Calculated properties

Y4CuTe2Se [P2/m] by r2SCAN+rVV10 -> theoretical E_g^SOC 0.00 eV
alpha-aluminum fluoride [R-3c, No. 167] by LDA (VWN) -> theoretical E_g 7.62 eV [experiment: band gap 11.0 eV (approximate value)]
Ba3TeS2 [Immm] by r2SCAN+rVV10 -> theoretical E_g 2.00 eV
La2CoRuO6 [P21/c] by r2SCAN+U and HSE06 -> wavenumber of the most intense infrared band 561 cm^-1, intensity of the strongest infrared line 1474 km/mol, sum of infrared (IR) band intensities 9735 km/mol, highest polar LO phonon frequency 700 cm^-1
Mg2Pt5B [I4mm] by DFT (r2SCAN) -> average interband contribution to Im(ε) in the 800–2500 nm range 34
AmCO5Rb [P6_3/mmc, No. 194] by hybrid DFT (HSE06) -> theoretical E_g 2.38 eV
Al2O11Si3Sn [P1, No. 1] by r2SCAN+D3(BJ) -> hole conductivity effective mass (directional harmonic mean) 3.801 m_0, VRH shear modulus G 33.39 GPa, Hill-averaged Young's modulus 84.13 GPa, maximum zone-centre vibrational frequency of the computational cell 1119 cm^-1, Voigt-Reuss-Hill Poisson ratio ν_VRH 0.260
magnesium nickel germanide Mg2Ni3Ge2 [Pmma, No. 51] by DFT (r2SCAN) -> Fermi-level DOS projected onto Ni 3d orbitals (per eV per Ni atom) 0.51, Fermi-level DOS projected onto Ge 4s orbitals (per eV per Ge atom) 0.033, Fermi-level DOS projected onto Ge 4p orbitals (per eV per Ge atom) 0.44
P21/c Pd7Se2(100) on Pmmn Cu3Ge(100) by r2SCAN+rVV10 -> work per unit area to separate the interface into two free surfaces 2.54 J/m², shortest distance across the interface 2.40 angstrom, contact potential V_c 0.10 eV
Pr-Au-Bi compound PrAuBi2 [P4/nmm, No. 129] by r2SCAN+rVV10 -> E_f -0.67 eV/atom
AsBiCoO5 [P-1, No. 2], 300 K by r2SCAN+U -> lattice component of thermal conductivity (κ_l) 3.4 W/mK, k_L (no isotope scattering) 3.4 W/mK, polycrystalline lattice thermal conductivity (100 nm grain size) 2.3 W/mK, lattice contribution to the thermal diffusivity 1.4 mm²/s, heat capacity at constant volume (C_v) 2.38 MJ/(m³ K), anharmonic linewidth/frequency (heat-capacity-weighted, %) 2.7
magnesiochromite (magnesium chromite) by r2SCAN+U -> E_f -2.62 eV/atom [experiment: formation enthalpy -1784 kJ/mol, or -2.641 eV/atom (298.15 K, assessed experimental thermochemistry)]
Y-Sc-Cu compound YScCu4 [Immm, No. 71] by DFT (r2SCAN) -> interband contribution to ε_2 at 3 eV 10, interband contribution to ε_2 at 5 eV 6.1
CuPSe [Pmn2_1, No. 31] by MACE-MPA-0 (machine-learned potential) -> minimum optical phonon frequency ω_min at the Γ point (imaginary modes negative) 75.54 cm^-1
SrRuO3 (SRO) [Pnma, No. 62] by DFT (r2SCAN) -> slope of ln(magnetic moment) vs. ln(volume) 0.06, bulk modulus under hydrostatic loading 190 GPa [experiment: bulk modulus 192 GPa (orthorhombic perovskite, powder, 300 K, high-pressure XRD equation of state)]
Sc-Zr-Co compound Sc2ZrCo [P4/mmm, No. 123] by DFT (r2SCAN) -> free-carrier plasma frequency 2.89 eV, Fermi velocity v_F (rms) 3.09 ×10⁵ m/s, ρ_0 × λ 19.9 ×10⁻¹⁶ Ω m², lowest plasma frequency ω_p 1.82 eV, plasma frequency along the direction where it is highest 3.30 eV, ρλ along the most favorable axis 15.9 ×10⁻¹⁶ Ω m²
Ge–In0.0625Ga0.9375As0.6875P0.3125 heterointerface on GaAs(110) by HSE06 + SOC -> hole barrier from the first layer into the second layer 0.676 eV, theoretical energy gap of the first layer 0.711 eV, theoretical energy gap of the second layer 1.451 eV
Ca3Pd3Al8 [C2/m] by DFT (r2SCAN) -> interband contribution to ε_2 at 3 eV 13, interband contribution to ε_2 at 5 eV 5.4
β-indium monoselenide, indium-site copper by the study of a defect (r2SCAN+rVV10, along one configuration coordinate) -> defect emission linewidth (FWHM) at T = 300 K 0.31 eV, Huang–Rhys parameter S of the defect center 19.3
AgP2 (silver diphosphide) [P2_1/c, No. 14], free carriers (electrons) by HSE06 + SOC -> Seebeck coefficient α for a doping density of 1e+18/cm³ at 300 K -436 μV/K, Seebeck coefficient α for a doping density of 1e+19/cm³ at 300 K -244 μV/K, Seebeck coefficient α for a doping density of 1e+20/cm³ at 300 K -96 μV/K, Seebeck coefficient α for a doping density of 1e+21/cm³ at 300 K -59 μV/K
Ba-Cu-Au compound BaCu5Au7 [Imm2, No. 44] by DFT (r2SCAN) -> avg. Bader charge (Ba) 1.32 e, avg. Bader charge (Cu) 0.23 e, avg. Bader charge (Au) -0.35 e
W2MoTe2S4 [P3m1] by r2SCAN+rVV10 -> principal EFG component V_zz at the Mo site -0.73 ×10²¹ V/m², (V_xx − V_yy)/V_zz at the Mo site 0.00, absolute value of eQV_zz/h at the molybdenum nucleus 0.387 MHz, highest NQR transition frequency for Mo 0.116 MHz
Lu5Ir3 [P63/mcm] by r2SCAN, from the Fermi surface -> average plasma frequency 2.51 eV
Zr-Pd compound Zr3Pd2 [P4/mbm, No. 127] by DFT (r2SCAN) -> absorption cross section per particle volume (C_abs/V) for a small sphere immersed in water, 400 to 700 nm 19 μm²/μm³, absorption cross section per particle volume (C_abs/V) for a small sphere immersed in water, 700 to 1350 nm 4.1 μm²/μm³